Computed values

U2PN2 [P-3m1] | DFT-r2SCAN | interband ε2 (3 eV): 13 | interband ε2 (5 eV): 7.1
Li2GeO3 [Cmc21], N on O's site, site 4a at 0 0.37 0.86 | r²SCAN with HSE06 band edges (remark: further charges may be stable) | zero phonon line (electron capture at charge 0): 3.23 eV | mean phonon energy (electron capture at charge 0): 68 meV | emission peak if radiative (electron capture at charge 0): 1.99 eV
LaPS4 [I4_1/acd], La-site Ca, crystallographic site 8a located at 0, 0.25, 0.38 | r²SCAN+rVV10 with HSE06 band edges | unpaired electrons (charge +1): 0.00 | unpaired electrons (charge 0): 1 | unpaired electrons (charge -1): 0.00
K2Pt(CN)4I2 [P2_1/c] | DFT-HSE06 | calculated band gap: 2.30 eV
HfNCl [R-3m], at 300 kelvin | r²SCAN+rVV10 | frequency below which heat is carried (50%): 71 cm-1 | frequency below which heat is carried (90%): 173 cm-1
La3CuSnSe7 [P6_3], at 300 kelvin | r²SCAN+rVV10 | lattice thermal conductivity: 1.2 W/(m K) | isotopically pure lattice thermal conductivity: 1.3 W/(m K) | lattice thermal conductivity in 100 nm grains: 0.89 W/(m K) | lattice thermal diffusivity: 0.81 mm²/s | isochoric heat capacity: 1.52 MJ/(m³ K) | heat capacity weighted anharmonic linewidth percent of frequency: 1.9
Ti2FeGa [P4/mmm] | DFT-r2SCAN | states at the Fermi level per eV per atom of its element (Ti 3d): 0.63 | states at the Fermi level per eV per atom of its element (Fe 3d): 0.31 | states at the Fermi level per eV per atom of its element (Ga 4s): 0.022 | states at the Fermi level per eV per atom of its element (Ga 4p): 0.12
MgHgSn2As4 [I-4] | r²SCAN+rVV10 | volume: 27.7 Å³ per atom
cotunnite (PbCl2), (1 0 0) slab, outermost layer Cl, subsurface Cl and Pb | r²SCAN+rVV10 | filled surface states above valence top: 0.11 eV | empty surface states below conduction bottom: 0.25 eV | tensile surface stress averaged over directions: 0.7 N/m
RbAgNpCl6 [P-31c] | r²SCAN+rVV10 | energy above hull: 30 meV/atom | cohesive energy: 3.76 eV/atom | density: 3.64 g/cm³ | formation energy with spin-orbit coupling: -1.896 eV/atom
CoGa2TiO6 [R3], at 600 K | r²SCAN+U | cubic forces at classical thermal displacements percent of harmonic: 21 | four phonon percent of heat carrying phonons scattering: 13 | tunnelling percent of conductivity: 24
HfV2N [P4/nmm] | PET-OMAD-S (machine-learned potential) | shear modulus (Hill average): 72.89 GPa | Young's modulus (Hill average): 195.8 GPa | elastic constant C11: 349.1 GPa | elastic constant C12: 167.5 GPa | elastic constant C13: 122.0 GPa | elastic constant C33: 352.5 GPa
CuIn4SbS8 [R3m] | r²SCAN+SOC (remark: The undoped crystal's own electrons and holes change the coefficient by 10 μV/K or more up to 10²⁰ per cm³ at 300 K, up to 10²⁰ at 600 K and up to 10²¹ at 900 K, and the second set's often at heavier doping and lower temperature too. Those values, of which some even have their sign reversed, hang on the gap, and on giving electrons and holes the same relaxation time. r2SCAN usually makes a gap too narrow. HSE06 gives these bands a gap of 0.36 eV) | undoped conductivity over relaxation time (a, 300 K): 1.3 ×10¹⁸ per Ω m s | undoped conductivity over relaxation time (a, 600 K): 3.8 ×10¹⁸ per Ω m s | undoped conductivity over relaxation time (a, 900 K): 6.6 ×10¹⁸ per Ω m s | undoped conductivity over relaxation time (c, 300 K): 1.4 ×10¹⁸ per Ω m s | undoped conductivity over relaxation time (c, 600 K): 4.4 ×10¹⁸ per Ω m s | undoped conductivity over relaxation time (c, 900 K): 7.8 ×10¹⁸ per Ω m s
Hg2SnGeP4 [I-4] | Boltzmann equation in r²SCAN | share of the lattice thermal conductivity that is tunnelling between modes at 300 K by the Boltzmann equation in r2SCAN: 2.64 % | ratio of the best direction's lattice thermal conductivity to the worst's at 300 K by the Boltzmann equation in r2SCAN: 1.01 | lattice thermal conductivity in its worst direction at 300 K by the Boltzmann equation in r2SCAN: 1.97 W/(m K) | mean width of the phonons, as a share of their frequency, at 300 K by the Boltzmann equation in r2SCAN: 1.26 % | mean lattice thermal conductivity in r2SCAN at 300 K: 1.99 W/(m K)
Zr2NiSi3 [Fmmm] | DFT-r2SCAN | bulk modulus: 156 GPa
ZrN [P-62m] | MACE-MPA-0 (machine-learned potential) | bulk modulus: 207 GPa; vs measured: ZrN (Fm-3m): bulk modulus 248 GPa
Sc2PtSn [P2_1/m] | DFT-r2SCAN | sunlight absorbed by an opaque piece: 45 % | daylight through a 10 nm film: 26 % | width of hyperbolic range: 0.00 eV | mean interband ε2 from 800 to 2500 nm: 36
LiGeSe2 [P-1] | DFT-r2SCAN | elastic constant (C11): 33.6 GPa | elastic constant (C12): 10.1 GPa | elastic constant (C13): 9.9 GPa | elastic constant (C22): 39.9 GPa | elastic constant (C23): 22.0 GPa | elastic constant (C33): 54.1 GPa
substitutional Bi on Ge or Si sites at the Si0.5Ge0.5/Si(111) interface, areal density 1.95 × 10¹⁴ cm⁻² | DFT-r2SCAN (remark: the alloy is an ordered stand-in) | segregation energy (from the interior of Si): 0.00 eV | segregation energy (from the interior of Si0.5Ge0.5): -0.06 eV | partition energy (inside Si0.5Ge0.5 less inside Si): 0.06 eV
CdGaON [Pca2_1], Ga-site Co | r²SCAN with HSE06 band edges | transition level above valence band (+2/+1): 0.38 eV | transition level below conduction band (+2/+1): 1.27 eV | transition level above valence band (+1/0): 1.05 eV | transition level below conduction band (+1/0): 0.60 eV
cadmium ferrite (CdFe2O4) | r²SCAN+U | calculated Kane energy of the transition across the least direct gap: 0.04 eV | calculated height of the onset of absorption above the band gap: 0.08 eV | birefringence at 589 nm: 0.006 | refractive index at 589 nm: 2.56; vs measured: refractive index 2.39 (at 589 nm)
CaIr2Al2 [P4/mbm] | DFT-r2SCAN | mean Bader basin volume (Ca): 12.3 Å³ | mean Bader basin volume (Ir): 28.1 Å³ | mean Bader basin volume (Al): 6.2 Å³
BaSnSi2O6 [Cmcm], at 300 kelvin | DFT-r2SCAN | frequency below which heat is carried (50%): 53 cm-1 | frequency below which heat is carried (90%): 399 cm-1
Na2PdC2 [P-3m1] | DFT-r2SCAN | volume: 17.9 Å³ per atom
Nb2Ru3IrCo2 [Pmm2], at 15 GPa | SCAN | calculated band gap: 0.00 eV
K3CaMn2Cl9 [P-3m1] | r²SCAN+U+rVV10 | energy above hull: 43 meV/atom | density: 2.45 g/cm³
Sr4Sn2Se9 [Pbam] | r²SCAN+rVV10 | electron effective mass: 0.60 electron masses
1L-germanium monohydride/1L-bismuth telluride | r²SCAN+rVV10 | binding energy: 8.46 meV/Å² | spacing: 2.87 Å | interface dipole: -0.00743 eV
chalcopyrite CuInTe2, under biaxial strain of -1% in the (110) plane | PET-OMAD-S (machine-learned potential) | lowest optical phonon at the zone centre (negative if imaginary): 44.67 cm⁻¹
(0 0 1)-oriented Mn3Co2 surface [C2/c], 5.8 Å slab | DFT-r2SCAN (remark: doubtful: it includes the strain energy of another functional's geometry) | surface energy: 1.81 J/m²
Sc2Se2S [C2/m], Sc-site Fe, 4g (0, 0.34, 0) | r²SCAN with HSE06 band edges | emission width at 300 K (hole capture at charge -1): 0.33 eV
Pu2Pt4GaSi3 [P-4m2] | DFT-r2SCAN | volume: 17.8 Å³ per atom